Simulation summary

formula; space group; case; method; remark; result; measured
half-Heusler MnNiSb(100) slab; -; half a layer of Ni termination above MnSb; r2SCAN; -; "mean surface energy 1.45 J/m²; mean tensile surface stress averaged over directions 0.6 N/m"; -
rhombohedral CrTi2ZrN4(11-20) slab; R3m; 6.1 Å thin film; PBEsol; -; magnetic moment 0.31 μB/atom; -
orthorhombic V3Mn6AlSi2; Immm; -; r2SCAN; -; "shear modulus 75 GPa; Young's modulus 184 GPa"; -
rhombohedral B4C; -; -; BEEF-vdW; -; "isotropic shear modulus 180 GPa; isotropic Young's modulus 426 GPa; isotropic Poisson's ratio 0.185; elastic constant C11 500 GPa; elastic constant C12 108 GPa; elastic constant C13 71.1 GPa"; shear modulus = 193 GPa (polycrystal, 295 K, ultrasonic pulse-echo overlap), Young's modulus = 440 GPa (ceramic, density 2.51 g/cm3), Poisson's ratio = 0.185 (ceramic, 298 K, hot-pressed, 97% purity, about 99% dense, unstressed, ultrasonic pulse-echo)
tetragonal Sc4PdZn3; P4/mmm; -; r2SCAN; -; "interband ε2 (3 eV) 10; interband ε2 (5 eV) 10"; -
monoclinic LaCuMgS3; P2_1/m; -; r2SCAN; -; "nearest neighbours (Cu–S) 2.31 Å; nearest neighbours (Mg–S) 2.54 Å; nearest neighbours (La–S) 2.89 Å"; -
monoclinic Sb2AsS2; C2/m; temperature: 300; HSE06+D3; -; lattice thermal conductivity along c at 300 K by the Boltzmann equation in HSE06 0.75 W/(m K); -
monoclinic Y(CN2)F; P2_1/m; -; HSE06; -; "electronic permittivity 3.67; refractive index 1.92; birefringence 0.527; reflectance below the gap 0.099; electronic polarisability 6.83 Å³ per formula unit"; -
monoclinic Ta2Te3; C2/m; -; rev-vdW-DF2; -; "density 9.43 g/cm³; energy above competing phases -9 meV/atom; states at Fermi level 0.48 per eV per atom"; -
hexagonal Ce3CdAlS7; P6_3; -; r²SCAN shifted to the HSE06 gap; -; "onset of direct absorption at 1 per μm 3.41 eV; calculated onset above band gap 0.18 eV; onset of direct absorption at 10 per μm 4.87 eV; direct absorption at 589 nm 0.00 per μm; efficiency of an ideal solar cell 0.5 μm thick by direct absorption 1.1 %"; -
hexagonal TiPdGe; P-62m; +0.8% uniaxial deformation along [0001]; HSE06; -; calculated band gap 0.00 eV; -
orthorhombic BaTmAuTe3; Cmcm; -; r²SCAN+rVV10; -; "electron mass (along a) 0.32 m_e; electron mass (along c) 1.2 m_e; electron mass (along b) 1.7 m_e"; -
AlP(110) [F-43m]/CuAlSe2(110) [I-42d] interface, fit 2; -; -; r²SCAN+rVV10; -; "work of separation 0.63 J/m²; shortest distance across 2.24 Å; interface dipole 0.06 eV"; -
orthorhombic V2Mn2FeAl; Cmcm; -; PBEsol; -; formation energy -0.13 eV/atom; -
trigonal Al35CmN36; P3m1; -; HSE06; -; calculated band gap 4.76 eV; -
triclinic Au2SbAsS4; P1; -1% biaxial strain parallel to (010); r2SCAN; -; "lowest optical phonon at the zone centre (negative if imaginary) 34.63 cm⁻¹; mean electronic relative permittivity 8.158; long-wavelength refractive index (mean over directions) 2.856"; -
rhombohedral Y6MoO12; R-3; V_Y defect; r²SCAN with HSE06 band edges; further charges may be stable; "unpaired electrons (charge +1) 0.00; unpaired electrons (charge -2) 1; unpaired electrons (charge -3) 0.00"; -
TiO2; -; Na migration by the interstitial mechanism, rutile, charge +1; RPA+ on HSE06's orbitals; this method missed its lab check; migration barrier (along [0 0 1]) 0.13 eV; -
Cr2Co3Ni3; Pmmm; Ag substituting for Ni (next to 6 Co, 4 Cr and 2 Ni), 1 in 12; PBEsol; doubtful; "density of states within about 0.4 eV of the Fermi level 1.175 states/eV per atom; spin polarisation near the Fermi level 67.13 %; net spin moment of the cell 6.001 μB; largest spin moment on one atom 1.998 μB"; -
ScMg4Pd15; P4/mmm; -; r2SCAN; -; "permittivity at 633 nm (ε1) -0.69; permittivity at 633 nm (ε2) 18"; -
rhombohedral WTi4C5; R3m; -; r2SCAN; -; "density 6.278 g/cm³; mean distance to the nearest neighbour 2.041 Å; lattice constant a 3.527 Å; lattice constant c 32.07 Å; mean distance from the Ti site to its 4 nearest neighbours 2.081 Å"; -
orthorhombic Sr5Ca2Sn3N2; Cmmm; -; r2SCAN; -; formation energy -0.84 eV/atom; -
stannite Ag2ZnSnS4; -; -; HSE06; -; calculated smallest direct gap 1.398 eV; -
orthorhombic Cr2SeSCl2; Pmm2; -; r²SCAN+SOC; -; "magnetic anisotropy constant 0.12 MJ/m³; magnetic anisotropy energy 0.048 meV per magnetic atom; spin magnetisation 0.56 T"; -
polar orthorhombic HfO2; Pca2_1; Sc_Hf defect; r²SCAN with HSE06 band edges; -; emission width at 300 K (electron capture at charge 0) 0.65 eV; -
monoclinic CuAu3Al; C2/m; -; r2SCAN; -; "interband ε2 (3 eV) 9.3; interband ε2 (5 eV) 5.2"; -
trigonal CaTiIrO6; P-31c; -; r2SCAN; -; Curie Weiss temperature -218 K; -
trigonal MgAl2SnO6; P-3m1; at 4.5 gigapascals; HSE06+D3; -; "onset of strong absorption (10 per μm) 6.495 eV; reflectance at 589 nm 7.249 %; refractive index at 589 nm 1.737; extinction coefficient at 589 nm 0.013; refractive index at 193 nm 1.924; extinction coefficient at 193 nm 0.144"; -
orthorhombic Cs2VSe3; Cmcm; -; r²SCAN+rVV10; -; formation energy -1.28 eV/atom; -
Mg6Ag5Ge; P2/m; -; r2SCAN; -; "states at the Fermi level per eV per atom of its element (Ag 4d) 0.028; states at the Fermi level per eV per atom of its element (Ge 4s) 0.054; states at the Fermi level per eV per atom of its element (Ge 4p) 0.48"; -
orthorhombic Ac2Al3Si; Pmm2; -; r2SCAN; -; "mean Bader basin volume (Ac) 28.4 Å³; mean Bader basin volume (Al) 21.9 Å³; mean Bader basin volume (Si) 34.3 Å³"; -
CsK2TlCl4; P2/m; +0.8% biaxial strain in the (001) plane; r2SCAN; -; "lowest optical phonon at the zone centre (negative if imaginary) 30.95 cm⁻¹; mean electronic relative permittivity 2.625; long-wavelength refractive index (mean over directions) 1.620"; -